Simulation summary

With DFT-r2SCAN, we obtain for Dy3CoGaSe7 [P6_3] a vibrational entropy (50 K) of 66 J/(mol K), a vibrational entropy (100 K) of 185 J/(mol K), a vibrational entropy (200 K) of 359 J/(mol K), a vibrational entropy (298 K) of 472 J/(mol K), a vibrational entropy (600 K) of 676 J/(mol K) and a vibrational entropy (1000 K) of 828 J/(mol K). With DFT-r2SCAN, we obtain for Sr6CdZr(BO3)6 [R-3] a vibrational entropy (50 K) of 51 J/(mol K), a vibrational entropy (100 K) of 182 J/(mol K), a vibrational entropy (200 K) of 435 J/(mol K), a vibrational entropy (298 K) of 634 J/(mol K), a vibrational entropy (600 K) of 1072 J/(mol K) and a vibrational entropy (1000 K) of 1443 J/(mol K). Calculations on La2BiCuS5 [Pnma] with DFT-r2SCAN yield a vibrational entropy (50 K) of 42.3 J/(mol K), a vibrational entropy (100 K) of 117.0 J/(mol K), a vibrational entropy (200 K) of 237.6 J/(mol K), a vibrational entropy (298 K) of 318.6 J/(mol K), a vibrational entropy (600 K) of 470.7 J/(mol K) and a vibrational entropy (1000 K) of 584.1 J/(mol K). With DFT-r2SCAN, we obtain for CsSc(SeO3)2 [Pnma] a vibrational entropy (50 K) of 40 J/(mol K), a vibrational entropy (100 K) of 96 J/(mol K), a vibrational entropy (200 K) of 189 J/(mol K), a vibrational entropy (298 K) of 261 J/(mol K), a vibrational entropy (600 K) of 411 J/(mol K) and a vibrational entropy (1000 K) of 532 J/(mol K). With DFT-r2SCAN, we obtain for CuAl5S8 thiospinel a vibrational entropy (50 K) of 14 J/(mol K), a vibrational entropy (100 K) of 69 J/(mol K), a vibrational entropy (200 K) of 202 J/(mol K), a vibrational entropy (298 K) of 312 J/(mol K), a vibrational entropy (600 K) of 538 J/(mol K) and a vibrational entropy (1000 K) of 711 J/(mol K). Calculations on Ba2RuOF6 [Cc] with DFT-r2SCAN yield a vibrational entropy (50 K) of 29 J/(mol K), a vibrational entropy (100 K) of 90 J/(mol K), a vibrational entropy (200 K) of 198 J/(mol K), a vibrational entropy (298 K) of 279 J/(mol K), a vibrational entropy (600 K) of 439 J/(mol K) and a vibrational entropy (1000 K) of 563 J/(mol K). Calculations on H3O2 [C2/c] with r2SCAN+rVV10 yield a vibrational entropy (50 K) of 6.5 J/(mol K), a vibrational entropy (100 K) of 19.5 J/(mol K), a vibrational entropy (200 K) of 42.0 J/(mol K), a vibrational entropy (298 K) of 61.0 J/(mol K), a vibrational entropy (600 K) of 106.5 J/(mol K) and a vibrational entropy (1000 K) of 150.5 J/(mol K). Calculations on Cu2MnTe2 [F-43m] with DFT-r2SCAN yield a vibrational entropy (50 K) of 35.5 J/(mol K), a vibrational entropy (100 K) of 89.5 J/(mol K), a vibrational entropy (200 K) of 164.5 J/(mol K), a vibrational entropy (298 K) of 212.0 J/(mol K), a vibrational entropy (600 K) of 297.5 J/(mol K) and a vibrational entropy (1000 K) of 361.0 J/(mol K). With DFT-r2SCAN, we obtain for La3Y2Ga3O12 [Ia-3d] a vibrational entropy (50 K) of 26 J/(mol K), a vibrational entropy (100 K) of 104 J/(mol K), a vibrational entropy (200 K) of 276 J/(mol K), a vibrational entropy (298 K) of 422 J/(mol K), a vibrational entropy (600 K) of 730 J/(mol K) and a vibrational entropy (1000 K) of 974 J/(mol K). With r2SCAN+rVV10, we obtain for AgCuIn2Se4 [I-4] a vibrational entropy (50 K) of 63.2 J/(mol K), a vibrational entropy (100 K) of 143.2 J/(mol K), a vibrational entropy (200 K) of 259.2 J/(mol K), a vibrational entropy (298 K) of 333.6 J/(mol K), a vibrational entropy (600 K) of 470.4 J/(mol K) and a vibrational entropy (1000 K) of 572.0 J/(mol K). With r2SCAN+rVV10, we obtain for MgCdSeS [R3m] a vibrational entropy (50 K) of 21.2 J/(mol K), a vibrational entropy (100 K) of 51.2 J/(mol K), a vibrational entropy (200 K) of 101.6 J/(mol K), a vibrational entropy (298 K) of 136.8 J/(mol K), a vibrational entropy (600 K) of 203.6 J/(mol K) and a vibrational entropy (1000 K) of 254.0 J/(mol K). With DFT-r2SCAN, we obtain for MAX-phase Ti2GaN a vibrational entropy (50 K) of 4.4 J/(mol K), a vibrational entropy (100 K) of 19.6 J/(mol K), a vibrational entropy (200 K) of 54.8 J/(mol K), a vibrational entropy (298 K) of 84.4 J/(mol K), a vibrational entropy (600 K) of 146.0 J/(mol K) and a vibrational entropy (1000 K) of 195.2 J/(mol K). With r2SCAN+rVV10, we obtain for Ag3TaSe4 [P-43m] a vibrational entropy (50 K) of 71.2 J/(mol K), a vibrational entropy (100 K) of 150.4 J/(mol K), a vibrational entropy (200 K) of 265.6 J/(mol K), a vibrational entropy (298 K) of 340.0 J/(mol K), a vibrational entropy (600 K) of 476.0 J/(mol K) and a vibrational entropy (1000 K) of 577.6 J/(mol K). With DFT-r2SCAN, we obtain for Li3TaO4 [P2/c] a vibrational entropy (50 K) of 6.4 J/(mol K), a vibrational entropy (100 K) of 25.6 J/(mol K), a vibrational entropy (200 K) of 82.4 J/(mol K), a vibrational entropy (298 K) of 135.2 J/(mol K), a vibrational entropy (600 K) of 254.4 J/(mol K) and a vibrational entropy (1000 K) of 351.2 J/(mol K). Calculations on Sr2PtSnO6 [P2_1/c] with DFT-r2SCAN yield a vibrational entropy (50 K) of 15 J/(mol K), a vibrational entropy (100 K) of 59 J/(mol K), a vibrational entropy (200 K) of 151 J/(mol K), a vibrational entropy (298 K) of 225 J/(mol K), a vibrational entropy (600 K) of 379 J/(mol K) and a vibrational entropy (1000 K) of 502 J/(mol K). Calculations on BaAl(BO3)F2 [P-62c] with DFT-r2SCAN yield a vibrational entropy (50 K) of 12.8 J/(mol K), a vibrational entropy (100 K) of 44.0 J/(mol K), a vibrational entropy (200 K) of 103.2 J/(mol K), a vibrational entropy (298 K) of 152.8 J/(mol K), a vibrational entropy (600 K) of 263.2 J/(mol K) and a vibrational entropy (1000 K) of 356.8 J/(mol K). With r2SCAN+rVV10, we obtain for C7H2NBr2Cl [P2_1/m] a vibrational entropy (50 K) of 39 J/(mol K), a vibrational entropy (100 K) of 88 J/(mol K), a vibrational entropy (200 K) of 166 J/(mol K), a vibrational entropy (298 K) of 228 J/(mol K), a vibrational entropy (600 K) of 373 J/(mol K) and a vibrational entropy (1000 K) of 506 J/(mol K). Calculations on Li2RuF6 [P4_2/mnm] with DFT-r2SCAN yield a vibrational entropy (50 K) of 10.8 J/(mol K), a vibrational entropy (100 K) of 44.1 J/(mol K), a vibrational entropy (200 K) of 122.4 J/(mol K), a vibrational entropy (298 K) of 188.1 J/(mol K), a vibrational entropy (600 K) of 327.6 J/(mol K) and a vibrational entropy (1000 K) of 438.3 J/(mol K). Calculations on FeIr2 [Cmcm] with DFT-r2SCAN yield a vibrational entropy (50 K) of 8.7 J/(mol K), a vibrational entropy (100 K) of 33.3 J/(mol K), a vibrational entropy (200 K) of 74.7 J/(mol K), a vibrational entropy (298 K) of 102.3 J/(mol K), a vibrational entropy (600 K) of 153.3 J/(mol K) and a vibrational entropy (1000 K) of 191.1 J/(mol K). With r2SCAN+U, we obtain for SrZnNiF6 [P-31c] a vibrational entropy (50 K) of 20.7 J/(mol K), a vibrational entropy (100 K) of 68.4 J/(mol K), a vibrational entropy (200 K) of 162.9 J/(mol K), a vibrational entropy (298 K) of 235.8 J/(mol K), a vibrational entropy (600 K) of 381.6 J/(mol K) and a vibrational entropy (1000 K) of 493.2 J/(mol K). Calculations on ZrNi4P2 [P4_2/mnm] with DFT-r2SCAN yield a vibrational entropy (50 K) of 9.1 J/(mol K), a vibrational entropy (100 K) of 44.8 J/(mol K), a vibrational entropy (200 K) of 122.5 J/(mol K), a vibrational entropy (298 K) of 181.3 J/(mol K), a vibrational entropy (600 K) of 296.1 J/(mol K) and a vibrational entropy (1000 K) of 383.6 J/(mol K). With DFT-r2SCAN, we obtain for PtSn4 [Ccce] a vibrational entropy (50 K) of 37.0 J/(mol K), a vibrational entropy (100 K) of 97.0 J/(mol K), a vibrational entropy (200 K) of 175.0 J/(mol K), a vibrational entropy (298 K) of 223.0 J/(mol K), a vibrational entropy (600 K) of 309.0 J/(mol K) and a vibrational entropy (1000 K) of 372.5 J/(mol K). With DFT-r2SCAN, we obtain for ilmenite-type ZnSnO3 [R-3] a vibrational entropy (50 K) of 6.5 J/(mol K), a vibrational entropy (100 K) of 24.5 J/(mol K), a vibrational entropy (200 K) of 65.0 J/(mol K), a vibrational entropy (298 K) of 99.5 J/(mol K), a vibrational entropy (600 K) of 175.5 J/(mol K) and a vibrational entropy (1000 K) of 236.5 J/(mol K). Calculations on SrAg2SiSeS3 [P1] with DFT-r2SCAN yield a vibrational entropy (50 K) of 55.2 J/(mol K), a vibrational entropy (100 K) of 126.4 J/(mol K), a vibrational entropy (200 K) of 228.8 J/(mol K), a vibrational entropy (298 K) of 298.4 J/(mol K), a vibrational entropy (600 K) of 430.4 J/(mol K) and a vibrational entropy (1000 K) of 531.2 J/(mol K). With DFT-r2SCAN, we obtain for dysprosium oxysulfide (Dy2O2S) [P-3m1] a vibrational entropy (50 K) of 9.0 J/(mol K), a vibrational entropy (100 K) of 33.0 J/(mol K), a vibrational entropy (200 K) of 82.0 J/(mol K), a vibrational entropy (298 K) of 121.5 J/(mol K), a vibrational entropy (600 K) of 200.5 J/(mol K) and a vibrational entropy (1000 K) of 262.5 J/(mol K). With r2SCAN+rVV10, we obtain for InAsS4 [I-4] a vibrational entropy (50 K) of 27.0 J/(mol K), a vibrational entropy (100 K) of 69.6 J/(mol K), a vibrational entropy (200 K) of 138.6 J/(mol K), a vibrational entropy (298 K) of 189.6 J/(mol K), a vibrational entropy (600 K) of 287.4 J/(mol K) and a vibrational entropy (1000 K) of 362.4 J/(mol K). Calculations on Cu2MgSnTe4 [I-4] with r2SCAN+rVV10 yield a vibrational entropy (50 K) of 59.2 J/(mol K), a vibrational entropy (100 K) of 140.0 J/(mol K), a vibrational entropy (200 K) of 256.0 J/(mol K), a vibrational entropy (298 K) of 330.4 J/(mol K), a vibrational entropy (600 K) of 467.2 J/(mol K) and a vibrational entropy (1000 K) of 568.8 J/(mol K). With DFT-r2SCAN, we obtain for Ag3PSe4 [Pmn2_1] a vibrational entropy (50 K) of 77.6 J/(mol K), a vibrational entropy (100 K) of 161.6 J/(mol K), a vibrational entropy (200 K) of 273.6 J/(mol K), a vibrational entropy (298 K) of 347.2 J/(mol K), a vibrational entropy (600 K) of 482.4 J/(mol K) and a vibrational entropy (1000 K) of 583.2 J/(mol K). With DFT-r2SCAN, we obtain for Nb7Co6 mu phase a vibrational entropy (50 K) of 25 J/(mol K), a vibrational entropy (100 K) of 114 J/(mol K), a vibrational entropy (200 K) of 281 J/(mol K), a vibrational entropy (298 K) of 398 J/(mol K), a vibrational entropy (600 K) of 616 J/(mol K) and a vibrational entropy (1000 K) of 780 J/(mol K). Calculations on Li2Si2O5 [Ccc2] with DFT-r2SCAN yield a vibrational entropy (50 K) of 5.4 J/(mol K), a vibrational entropy (100 K) of 22.5 J/(mol K), a vibrational entropy (200 K) of 71.1 J/(mol K), a vibrational entropy (298 K) of 119.7 J/(mol K), a vibrational entropy (600 K) of 238.5 J/(mol K) and a vibrational entropy (1000 K) of 342.0 J/(mol K). Measurements on Li2Si2O5 (Ccc2) find a standard entropy of 122.1 J/(mol K) (powder, 298.15 K, adiabatic calorimetry). Calculations on Ag2ScAlTe4 [I-4] with r2SCAN+rVV10 yield a vibrational entropy (50 K) of 82.4 J/(mol K), a vibrational entropy (100 K) of 166.4 J/(mol K), a vibrational entropy (200 K) of 281.6 J/(mol K), a vibrational entropy (298 K) of 355.2 J/(mol K), a vibrational entropy (600 K) of 491.2 J/(mol K) and a vibrational entropy (1000 K) of 592.8 J/(mol K). Calculations on ZnNiAl4O8 [R3m] with r2SCAN+U yield a vibrational entropy (50 K) of 6 J/(mol K), a vibrational entropy (100 K) of 28 J/(mol K), a vibrational entropy (200 K) of 104 J/(mol K), a vibrational entropy (298 K) of 185 J/(mol K), a vibrational entropy (600 K) of 381 J/(mol K) and a vibrational entropy (1000 K) of 547 J/(mol K).